Experiment gives SiS2 (Ibam) a heat capacity of 61.62 J/(mol K) (298.15 K, adiabatic calorimetry). Calculations on trigonal silicon(IV) sulfide (SiS2) (space group P3221, no. 154) with PET-OMAD-S (machine-learned potential) yield a frequency of the lowest Γ-point optical mode (negative values denote imaginary frequencies) of 63.92 cm-1, an average linear CTE at 300 K of 22.30 ppm/K, a basal-plane linear expansion coefficient α⊥ at 300 K of 38.93 ppm/K, a c-axis coefficient of thermal expansion (CTE) at 300 K of -10.97 ppm/K, a macroscopic Grüneisen parameter at 300 K of 1.395 and a Cp(300 K) of 63.81 J/(mol K).
With PET-OMAD-S (machine-learned potential), we obtain for rhombohedral CdPb3Te4 (space group R-3m, no. 166) a frequency of the lowest Γ-point optical mode (negative values denote imaginary frequencies) of 38.22 cm-1, an average linear CTE at 300 K of 22.30 ppm/K, a macroscopic Grüneisen parameter at 300 K of 2.191, a Cp(300 K) of 206.08 J/(mol K) and an entropy at 298.15 K of 434.64 J/(mol K).